First-principles data

monoclinic RbAgCoCl₄ (P2₁/m) by r2SCAN+U+rVV10 => per-atom electron population of the occupied Cl(3p) states 5.6, normalized first moment of the occupied Cl 3p projected density of states about the VBM -2.35 eV
triclinic C₃H₇NO (P-1) by r2SCAN with spin–orbit coupling => spin splitting ΔEVB 0.00 meV, coefficient α of the SOC-induced valence-band spin splitting 0.00 eV Å, spin-splitting energy ΔE (CB) 0.00 meV, linear spin-splitting coefficient of the conduction band 0.00 eV Å
monoclinic MnTe₂S₆ (C2/m) by r2SCAN+rVV10 => K/G 2.77, longitudinal wave speed cL 3.25 km/s, transverse elastic wave velocity vt 1.60 km/s, average acoustic velocity 1.80 km/s, ΘD 188 K, minimum lattice thermal conductivity 0.44 W/(m·K)
ζ-V2O5 (C2/m) by r2SCAN with spin–orbit coupling (remark: The holes are so heavy that they may hop rather than move in bands, which the calculation assumes) => thermoelectric power of the undoped crystal along its lowest-resistivity direction at 900 K -647 μV/K, intrinsic S at T = 900 K along the principal axis with the second-largest σ 130 μV/K, intrinsic S at T = 900 K along the principal axis with the smallest σ 153 μV/K
chalcopyrite AgGaS₂ (I-42d), silver-on-gallium antisite by HSE06 (remark: further charges may be stable) => (0/1-) charge transition level above the VBM 0.60 eV, (0/1-) charge transition level below the CBM 1.68 eV, (1-/2-) charge transition level above the VBM 1.17 eV, (1-/2-) charge transition level below the CBM 1.10 eV
rhombohedral La₈Sb₃AsTe₄ (R-3m) by r2SCAN+rVV10 => occupied Te 5s band center relative to the Fermi level -12.03 eV, per-atom electron population of the occupied Te(5p) states 4.4, occupied Te 5p band center relative to the Fermi level -3.78 eV
La2Al3 (Cmce) by r²SCAN (remark: metallic, and in good metals electrons carry most of the heat) => K/G 1.86, longitudinal wave speed cL 4.64 km/s, transverse elastic wave velocity vt 2.60 km/s, average acoustic velocity 2.89 km/s, ΘD 292 K, minimum lattice thermal conductivity 0.63 W/(m·K)
AlB4P4Sb (I-4) by PBEsol (remark: without LO-TO splitting) => highest-frequency Γ mode without LO–TO splitting 730 cm^-1
monoclinic TeSe₂ (C2), -2% uniaxial strain along [010] by PET-OMat-S+D3(BJ) (machine-learned potential) (remark: doubtful: it relaxed to a cell whose proportions differ from the given one's by over 8%; without LO-TO splitting) => highest-frequency Γ mode without LO–TO splitting 180 cm^-1
Ge2Si2C (Imm2) by r2SCAN+rVV10 => DOS near EF (about ±0.2 eV) 0.071 states/eV per atom
orthorhombic CaLaSi₂ (Pmc2₁) by r²SCAN => Ca 3d partial density of states at the Fermi level per eV per Ca atom 0.46, La 5d partial density of states at the Fermi level per eV per La atom 1.01, La 4f partial density of states at the Fermi level per eV per La atom 0.086, Si 3p partial density of states at the Fermi level per eV per Si atom 0.24
orthorhombic RbAlSiO₄ (Pna2₁), substitutional titanium on the aluminum site by r2SCAN with HSE06 band edges => number of unpaired spins in charge state +1 0.00, number of unpaired spins in charge state 0 1
monoclinic Rb₂ScUSe₄ (P2/m) by r2SCAN+rVV10 => mean atomic volume 29.6 Å³ per atom
triclinic C₁₃H₁₆Ru (P-1), at 4 GPa by r2SCAN+D3(BJ) => unit-cell parameter a 7.213 Å, lattice parameter b 7.775 Å, unit-cell parameter c 8.039 Å, mass density 2.152 g/cm^3, avg. NN distance rNN 1.128 Å, shortest Ru–X distance (X in the first shell) 2.103 Å; vs experiment: C13H16Ru (P-1): a = 7.669, b = 8.274, c = 8.549 Å (single crystal, 100 K, single-crystal X-ray diffraction, on the paper's own axes)
tetradymite-type Bi₂Te₂Se by r2SCAN+rVV10 => shear elastic modulus 18.4 GPa, Young modulus 45.9 GPa, Poisson's ratio 0.24, mass density 7.56 g/cm^3, inverse volume compressibility 27.3 GPa, universal anisotropy index A^U 1.7; vs experiment: density 8.08 g/cm³ (kawazulite, calculated from X-ray cell); Bi2Te2Se (alloy, R-3m): bulk modulus 38.3 GPa (synchrotron powder diffraction)
triclinic C₁₂H₁₇BrO₂ (P-1) by r2SCAN+rVV10 => mean Bader charge on carbon atoms 0.16 e, mean Bader charge on hydrogen atoms 0.03 e, mean Bader charge on oxygen atoms -1.20 e, mean Bader charge on bromine atoms -0.15 e
monoclinic Pd₂InF₈ (C2/m) by HSE06 => largest sphere-integrated Pd moment magnitude 0.31 μB
monoclinic CaCuAs₂O₇ (P2₁/c) by r²SCAN => stiffness matrix element C46 -14.7 GPa
tetragonal KYC₈O₈ (P4/mcc) by r²SCAN => EFG Vzz (C) 3.83 ×10²¹ V/m², EFG asymmetry parameter η at the C site 0.51, EFG Vzz (O) -13.4 ×10²¹ V/m², EFG asymmetry parameter η at the O site 0.63, magnitude of the O quadrupole coupling constant 8.32 MHz, highest ν_NQR(O) 2.34 MHz
monoclinic Na₂Cu(SO₄)₂·6H₂O (P2₁/c) by r2SCAN+U => saturation magnetic polarisation Js 0.039 T
C10H22Br2N2 (C2/c) by r2SCAN+rVV10 => K/G 2.71, longitudinal wave speed cL 3.38 km/s, transverse elastic wave velocity vt 1.68 km/s, average acoustic velocity 1.89 km/s, ΘD 269 K, minimum lattice thermal conductivity 0.86 W/(m·K)
YGaI (P-3m1) by r2SCAN+rVV10 => Y 4d partial density of states at the Fermi level per eV per Y atom 0.47, Ga 4s partial density of states at the Fermi level per eV per Ga atom 0.009, Ga 4p partial density of states at the Fermi level per eV per Ga atom 0.087, I 5p partial density of states at the Fermi level per eV per I atom 0.040
orthorhombic CaIn₂Se₄ (Cccm) by r2SCAN+rVV10 => mean onsite force constant of the calcium atoms 40 N/m, mean onsite force constant of the indium atoms 142 N/m, mean onsite force constant of the selenium atoms 104 N/m
monoclinic CuNb₂O₆ (C2) by r²SCAN => mass density 5.75 g/cm^3; vs experiment: CuNb2O6 (phase not stated): density 5.6 g/cm³